Simulation summary

AgCuZnGeTe4 (I-4) / r2SCAN+rVV10 / energy above hull 25 meV/atom / cohesive energy 3.06 eV/atom / states at Fermi level 0.04 per eV per atom / unenhanced Sommerfeld coefficient 0.72 mJ/(mol K²) / density 6.00 g/cm³ / formation energy with spin-orbit coupling -0.170 eV/atom
Rh₂Au₂Zn₃ (R3̄m, No. 166) / r²SCAN / energy above hull 96 meV/atom / cohesive energy 3.44 eV/atom / states at Fermi level 0.23 per eV per atom / unenhanced Sommerfeld coefficient 3.85 mJ/(mol K²) / density 12.42 g/cm³ / formation energy with spin-orbit coupling -0.283 eV/atom
Mo₂SbSe₂ (P2₁/m, No. 11) / r²SCAN / energy above hull 46 meV/atom / cohesive energy 4.19 eV/atom / states at Fermi level 0.42 per eV per atom / unenhanced Sommerfeld coefficient 4.95 mJ/(mol K²) / density 7.72 g/cm³ / formation energy with spin-orbit coupling -0.414 eV/atom
Zr₃TaRu₄ (R3̄m, No. 166) / r²SCAN / energy above hull 20 meV/atom / cohesive energy 6.90 eV/atom / states at Fermi level 0.47 per eV per atom / unenhanced Sommerfeld coefficient 8.88 mJ/(mol K²) / density 10.58 g/cm³ / formation energy with spin-orbit coupling -0.629 eV/atom
La5Bi4Sb (I4/m) / r2SCAN+rVV10 / energy above hull 1 meV/atom / cohesive energy 4.76 eV/atom / states at Fermi level 0.07 per eV per atom / unenhanced Sommerfeld coefficient 1.7 mJ/(mol K²) / density 7.61 g/cm³ / formation energy with spin-orbit coupling -1.343 eV/atom
K₆InS₄ (P6₃mc, No. 186) / r2SCAN+rVV10 / energy above hull 45 meV/atom / cohesive energy 3.05 eV/atom / states at Fermi level 0.12 per eV per atom / unenhanced Sommerfeld coefficient 3.2 mJ/(mol K²) / density 2.34 g/cm³
Sr₂PtGa₄Sn₂ (I4/mmm, No. 139) / r²SCAN / energy above hull 134 meV/atom / cohesive energy 3.53 eV/atom / states at Fermi level 0.29 per eV per atom / unenhanced Sommerfeld coefficient 6.21 mJ/(mol K²) / density 7.11 g/cm³ / formation energy with spin-orbit coupling -0.506 eV/atom
NbRhSi (Pnma, No. 62) / r²SCAN / energy above hull 0.0 meV/atom / cohesive energy 6.45 eV/atom / states at Fermi level 0.19 per eV per atom / unenhanced Sommerfeld coefficient 1.35 mJ/(mol K²) / density 8.47 g/cm³
VCr3Rh12 (P4/mmm) / r²SCAN / energy above hull 8 meV/atom / cohesive energy 5.24 eV/atom / states at Fermi level 0.97 per eV per atom / unenhanced Sommerfeld coefficient 36.6 mJ/(mol K²) / density 11.03 g/cm³
palladium diarsenide (PdAs2) (Pa3̄, No. 205) / r²SCAN / energy above hull 0.0 meV/atom / cohesive energy 3.63 eV/atom / states at Fermi level 0.15 per eV per atom / unenhanced Sommerfeld coefficient 1.02 mJ/(mol K²) / density 7.77 g/cm³; vs experimental value: density 7.94 g/cm³ (pyrite, 298 K)
Cu₂MnCr₃Se₈ (R3̄m, No. 166) / r²SCAN / energy above hull 0.0 meV/atom / cohesive energy 3.68 eV/atom / states at Fermi level 0.30 per eV per atom / unenhanced Sommerfeld coefficient 9.8 mJ/(mol K²) / density 5.75 g/cm³
Ti₄GeTe₈ (R3m, No. 160) / r2SCAN+rVV10 / energy above hull 69 meV/atom / cohesive energy 4.06 eV/atom / states at Fermi level 0.39 per eV per atom / unenhanced Sommerfeld coefficient 11.8 mJ/(mol K²) / density 5.97 g/cm³ / formation energy with spin-orbit coupling -0.691 eV/atom
Ca₃NiAg (P2₁/m, No. 11) / r²SCAN / energy above hull 27 meV/atom / cohesive energy 2.91 eV/atom / states at Fermi level 0.60 per eV per atom / unenhanced Sommerfeld coefficient 7.10 mJ/(mol K²) / density 3.54 g/cm³
La₂Rh₃ZnGa₄ (P4̄m2, No. 115) / r²SCAN / energy above hull 67 meV/atom / cohesive energy 4.46 eV/atom / states at Fermi level 0.70 per eV per atom / unenhanced Sommerfeld coefficient 16.6 mJ/(mol K²) / density 8.12 g/cm³
BaIr₂Ga₂ (Fddd, No. 70) / r²SCAN / energy above hull 0.0 meV/atom / cohesive energy 5.04 eV/atom / states at Fermi level 0.05 per eV per atom / unenhanced Sommerfeld coefficient 0.60 mJ/(mol K²) / density 10.17 g/cm³ / formation energy with spin-orbit coupling -0.625 eV/atom
MgHfCo2 (Fm-3m) / r²SCAN / energy above hull 78 meV/atom / cohesive energy 4.53 eV/atom / states at Fermi level 0.37 per eV per atom / unenhanced Sommerfeld coefficient 3.44 mJ/(mol K²) / density 9.10 g/cm³ / formation energy with spin-orbit coupling -0.152 eV/atom
Y₅Sn₃ (I4/mcm, No. 140) / r²SCAN / energy above hull 48 meV/atom / cohesive energy 4.62 eV/atom / states at Fermi level 0.52 per eV per atom / unenhanced Sommerfeld coefficient 9.84 mJ/(mol K²) / density 5.88 g/cm³ / formation energy with spin-orbit coupling -0.820 eV/atom; vs experimental value: Y5Sn3 (P63/mcm): formation enthalpy -582.4 kJ/mol, or -0.7545 eV/atom (calorimetry)
Ni₅GeSi (P4/mmm, No. 123) / r²SCAN / energy above hull 46 meV/atom / cohesive energy 4.87 eV/atom / states at Fermi level 0.19 per eV per atom / unenhanced Sommerfeld coefficient 3.15 mJ/(mol K²) / density 8.15 g/cm³
Ba3RhGa3 (C2/m) / r²SCAN / energy above hull 85 meV/atom / cohesive energy 3.34 eV/atom / states at Fermi level 0.64 per eV per atom / unenhanced Sommerfeld coefficient 10.50 mJ/(mol K²) / density 5.60 g/cm³
Fe₄Pd₅ (I4/mmm, No. 139) / r²SCAN / energy above hull 43 meV/atom / cohesive energy 4.44 eV/atom / states at Fermi level 0.89 per eV per atom / unenhanced Sommerfeld coefficient 18.90 mJ/(mol K²) / density 10.02 g/cm³
RhCu2Au (P4/mmm) / r²SCAN / energy above hull 70 meV/atom / cohesive energy 4.13 eV/atom / states at Fermi level 0.79 per eV per atom / unenhanced Sommerfeld coefficient 7.44 mJ/(mol K²) / density 13.06 g/cm³ / formation energy with spin-orbit coupling 0.028 eV/atom
Ti3CO2 (Fddd) / r²SCAN / energy above hull 51 meV/atom / cohesive energy 6.75 eV/atom / states at Fermi level 0.40 per eV per atom / unenhanced Sommerfeld coefficient 5.64 mJ/(mol K²) / density 5.23 g/cm³
Cr₂Rh₅Ge (Pbam, No. 55) / r²SCAN / energy above hull 7 meV/atom / cohesive energy 5.05 eV/atom / states at Fermi level 0.81 per eV per atom / unenhanced Sommerfeld coefficient 15.36 mJ/(mol K²) / density 10.52 g/cm³
Heusler Ni₂MnSi / r²SCAN / energy above hull 74 meV/atom / cohesive energy 4.74 eV/atom / states at Fermi level 0.50 per eV per atom / unenhanced Sommerfeld coefficient 4.72 mJ/(mol K²) / density 7.33 g/cm³
Sr₅Zn₂Sn₅ (C2/m, No. 12) / r²SCAN / energy above hull 107 meV/atom / cohesive energy 2.95 eV/atom / states at Fermi level 0.36 per eV per atom / unenhanced Sommerfeld coefficient 10.1 mJ/(mol K²) / density 5.05 g/cm³ / formation energy with spin-orbit coupling -0.603 eV/atom
Ba₃Mg₂In₂ (Pbcm, No. 57) / r²SCAN / energy above hull 35 meV/atom / cohesive energy 2.41 eV/atom / states at Fermi level 0.38 per eV per atom / unenhanced Sommerfeld coefficient 6.30 mJ/(mol K²) / density 4.36 g/cm³
Ti₄NbFe (C2/m, No. 12) / r²SCAN / energy above hull 81 meV/atom / cohesive energy 4.97 eV/atom / states at Fermi level 0.96 per eV per atom / unenhanced Sommerfeld coefficient 13.56 mJ/(mol K²) / density 5.94 g/cm³
LaAm₅N₆ (C2/m, No. 12) / r²SCAN / energy above hull 15 meV/atom / cohesive energy 5.00 eV/atom / states at Fermi level 0.79 per eV per atom / unenhanced Sommerfeld coefficient 22.2 mJ/(mol K²) / density 12.38 g/cm³ / formation energy with spin-orbit coupling -1.416 eV/atom
TaNb₃Ru₆ (P2₁/m, No. 11) / r²SCAN / energy above hull 64 meV/atom / cohesive energy 6.77 eV/atom / states at Fermi level 0.58 per eV per atom / unenhanced Sommerfeld coefficient 13.7 mJ/(mol K²) / density 11.47 g/cm³ / formation energy with spin-orbit coupling -0.266 eV/atom
Sc₂ZrCu₄Si₄ (Immm, No. 71) / r²SCAN / energy above hull 0.0 meV/atom / cohesive energy 5.02 eV/atom / states at Fermi level 0.29 per eV per atom / unenhanced Sommerfeld coefficient 7.5 mJ/(mol K²) / density 5.58 g/cm³
ZrTaMn₄ (R3m, No. 160) / r²SCAN / energy above hull 68 meV/atom / cohesive energy 4.49 eV/atom / states at Fermi level 0.63 per eV per atom / unenhanced Sommerfeld coefficient 8.94 mJ/(mol K²) / density 8.84 g/cm³ / formation energy with spin-orbit coupling -0.062 eV/atom
CaMgPt₂Ga₄ (Amm2, No. 38) / r²SCAN / energy above hull 30 meV/atom / cohesive energy 4.05 eV/atom / states at Fermi level 0.32 per eV per atom / unenhanced Sommerfeld coefficient 6.08 mJ/(mol K²) / density 8.50 g/cm³ / formation energy with spin-orbit coupling -0.720 eV/atom